r²SCAN run on trigonal Sr2CaO3 (space group No. 164), (10-10) surface, 9.2 Å thick film finished: theoretical Eg^dir = 1.653 eV
HSEsol run on rhombohedral Sc3GaAlN5 (space group No. 160), uniaxially strained by -1.5% along [0001] finished: theoretical Eg^dir = 3.677 eV
WC run on trigonal MgZn2Se3 (space group No. 156) finished: theoretical Eg^dir = 1.382 eV
DSH run on MgZn2O3 (space group P3m1), +1.2% uniaxial strain along [11-20] finished: theoretical Eg^dir = 4.431 eV; vs measured: MgZn2O3 (alloy, P63mc): band gap = 3.99 eV (film, optical transmission)
PBEsol+SOC run on rock-salt BaO (space group No. 225) finished: theoretical Eg^dir = 1.802 eV; vs measured: smallest direct gap = 3.98 eV (NaCl type, single crystal, 2 K, direct gap at X point)
HISS run on monoclinic Cs2BaI4 (space group No. 12), (0 1 0) surface, 7.6 Å thick film finished: theoretical Eg^dir = 4.240 eV
CAM-B3LYP run on Cu2ZnHfS4 (space group Pmn21) finished: theoretical Eg^dir = 5.462 eV
HSE06 run on CaPtH2 (space group R-3m) finished: theoretical Eg^dir = 1.396 eV
r2SCAN+D3(BJ) run on tetragonal Bi2OS2 (space group No. 129), -1.5% (110) biaxial strain finished: theoretical Eg^dir = 1.030 eV; vs measured: Bi2OS2 (P4/nmm): optical gap = 0.99 eV (from a Tauc plot that assumes a direct transition, at an unstated temperature, by diffuse reflectance, on a powder)
OFR2 run on tetragonal RbKMgCl4 (space group No. 107) finished: theoretical Eg^dir = 5.437 eV
HSE06 run on orthorhombic Zr3P2O3 (space group No. 63) finished: theoretical Eg^dir = 1.234 eV
HLE17 run on thortveitite-type In2Ge2O7 (space group C2/m) finished: theoretical Eg^dir = 2.742 eV; vs measured: band gap = 4.43 eV